Simulation summary

| formula | space group | case | functional | remark | result | experimental value |
|---|---|---|---|---|---|---|
| CsGaSe3 | P21/c | - | r2SCAN+rVV10 | - | 11 component of the elastic stiffness tensor in Voigt notation 22.7 GPa; 12 component of the elastic stiffness tensor in Voigt notation 10.4 GPa; 13 component of the elastic stiffness tensor in Voigt notation 9.7 GPa; 22 component of the elastic stiffness tensor in Voigt notation 28.4 GPa; 23 component of the elastic stiffness tensor in Voigt notation 9.4 GPa; 33 component of the elastic stiffness tensor in Voigt notation 28.3 GPa | - |
| cubic B6Co4O13 | I-43m | - | r2SCAN+U | - | specific heat at constant volume at 298 K 0.625 J/g·K | - |
| SrCa2Rh3O8 | R3m | - | r²SCAN | - | Vzz at the Sr nucleus -3.09 ×10²¹ V/m²; asymmetry parameter of the electric field gradient at Sr 0.00; size of the Sr NMR quadrupolar coupling CQ 22.8 MHz; highest pure quadrupole resonance frequency of strontium 3.80 MHz; Vzz at the Rh nucleus 3.73 ×10²¹ V/m²; asymmetry parameter of the electric field gradient at Rh 0.23 | - |
| trigonal GeSi | P3m1 | pressure: 3 GPa | PET-OMAD-S (machine-learned potential) | - | min. optical phonon freq. at Γ (imag. as negative) 52.06 cm⁻¹ | - |
| o'-O5P2 | - | - | an optimally tuned hybrid | - | calculated VBM–CBM gap 9.71 eV | O5P2 (amorphous): optical gap = 8.6 eV (UV absorption edge) |
| cubic GeO6Sr2Ti | Fm-3m | - | r²SCAN | - | volume per atom 11.4 Å3/atom | - |
| P6/mmm HfB2(10-11) on R-3c ZnCO3(10-14) | - | - | r2SCAN+rVV10 | this method failed a lab check: work of separation | W_sep 1.10 J/m^2 | - |
| Zr6Zn23 | Fm-3m | - | r²SCAN | - | Vzz at the Zr nucleus 3.83 ×10²¹ V/m²; asymmetry parameter of the electric field gradient at Zr 0.00; size of the Zr NMR quadrupolar coupling CQ 16.3 MHz; highest pure quadrupole resonance frequency of zirconium 4.88 MHz | - |
| monoclinic Au5Ca4Zn3 | Pm | - | r²SCAN | - | closest Au–Zn contact distance 2.57 angstrom; smallest gold–gold separation d_min 2.77 angstrom; closest Ca–Au contact distance 3.04 angstrom | - |
| La3Mg2Zn9 | Immm | - | r²SCAN | - | shear modulus μ 31.4 GPa; tensile modulus 80.8 GPa; negative ratio of transverse to axial strain 0.29; D_calc 6.16 g/cc; bulk modulus −V(∂P/∂V) 62.9 GPa; universal anisotropic index 0.48 | - |
| alpha-Be3N2 | - | hole transport | HSE06 with spin–orbit coupling | - | max. power factor/τ (T = 300 K) 23 ×10¹⁰ W/(m K² s); max. power factor/τ (T = 600 K) 58 ×10¹⁰ W/(m K² s); max. power factor/τ (T = 900 K) 90 ×10¹⁰ W/(m K² s) | - |
| cubic AlN | F-43m | -3% (001) biaxial strain | mBEEF | - | calculated VBM–CBM gap 3.96 eV | unstrained AlN (zincblende, F-43m): band gap = 5.4 eV (indirect) |
| triclinic C14H14CuN2O6 | P-1 | - | r2SCAN+rVV10 | - | enthalpy of formation -0.34 eV/atom | - |
| triclinic Ga2In5Se2Te5 | P1 | neutral point defect V_In (site 2 of 5), 42-atom supercell | r²SCAN | - | density of states within about 0.4 eV of the Fermi energy 0.350 states/eV per atom | - |
| Pnma MoO3(100) on F-43m CdS(100) | - | - | r2SCAN+rVV10 | - | W_sep 0.285 J/m^2; shortest distance across the interface 2.49 angstrom; interface dipole potential 1.36 eV | - |
| tetragonal LiPd3Pt2 | P4/mmm | - | PBEsol+DMFT | - | maximum PM-phase persistent d-shell moment 0.121 Bohr magnetons; largest instantaneous d-electron local moment 0.788 Bohr magnetons; quasiparticle mass renormalisation 1.062 | - |
| rhombohedral BaCuGa2 | R-3m | - | r²SCAN | - | enthalpy of formation -0.36 eV/atom | - |
| Zr6MoRh5 | Cmmm | - | r²SCAN | - | spectral extent of optical hyperbolicity 0.00 eV; average imaginary part of the interband relative permittivity (800–2500 nm) 38 | - |
| orthorhombic CuMnS4Tl2 | Fddd | - | r²SCAN | - | electron m* (∥ a) 1.1 m_e; electron effective mass along the b axis 1.3 m_e; electron mass parallel to the c-axis 3.6 m_e | - |
| Ca3WO6 | C2/m | -1.5% uniaxial strain along [100] | HSE | - | calculated VBM–CBM gap 4.63 eV | unstrained Ca3WO6 (P21/c): band gap = 3.6 eV (powder, diffuse reflectance) |
| monoclinic Ag2Br2CsF | P21/m | - | r2SCAN+rVV10 | - | Vzz at the F nucleus -6.61 ×10²¹ V/m²; asymmetry parameter of the electric field gradient at F 0.15 | - |
| triclinic Al11NO15 | P1 | point defect N_Al, Wyckoff position 1a at (0.52, 0.24, 0.86), chemical potentials most favourable to the defect | r2SCAN with HSE06 band edges | further charges may be stable | formation energy for EF in the middle of the band gap 7.76 eV | - |
| chalcopyrite As2BeSn | - | point defect As_Sn | r2SCAN with HSE06 band edges | - | (1+/0) level relative to the valence band maximum 0.55 eV; (1+/0) level's depth below the conduction band minimum 0.79 eV | - |
| monoclinic C4CaLa2Ru | C2/m | - | r²SCAN | - | volume per atom 16.9 Å3/atom | - |